DFT results

With r²SCAN, we obtain for Al1 Au1 Pd2 (P4/mmm) a V/N of 15 Å³ per atom.
Calculations on SnHgZn2S4 (I-42m) with PET-MAD-S 1.6 (machine-learned potential) yield a V/N of 24 Å³ per atom.
Calculations on Cr1 F5 Tl2 (P4/mmm) with r2SCAN+U yield a V/N of 19 Å³ per atom.
Calculations on Ga1 N1 Ta2 (P63/mmc) with r²SCAN yield a V/N of 14 Å³ per atom.
With HSE06+D3, we obtain for C5H9Br4Hg2NO2 (P1) a V/N of 15 Å³ per atom.
Calculations on Hf2 N6 Na3 Np1 (C2/m) with r²SCAN yield a V/N of 13 Å³ per atom.
With r²SCAN, we obtain for LiN (Immm) a V/N of 9 Å³ per atom.
With r²SCAN, we obtain for L21 Ni2MnSb a V/N of 14 Å³ per atom. Experimentally, it has a volume of 13.50 Å³/atom (diffraction).
With r2SCAN+rVV10, we obtain for Rb3 Sc2 Se6 U1 (C2/m) a V/N of 29 Å³ per atom.
With LDA, we obtain for Ba1 Hf1 O6 Sr1 Zr1 (F-43m) a V/N of 14 Å³ per atom.
Calculations on Ca2 Ge4 Nb3 (P21/c) with r²SCAN yield a V/N of 19 Å³ per atom.
Calculations on ordered CdSe0.25Te0.75 (P-4m2) with LDA yield a V/N of 32 Å³ per atom.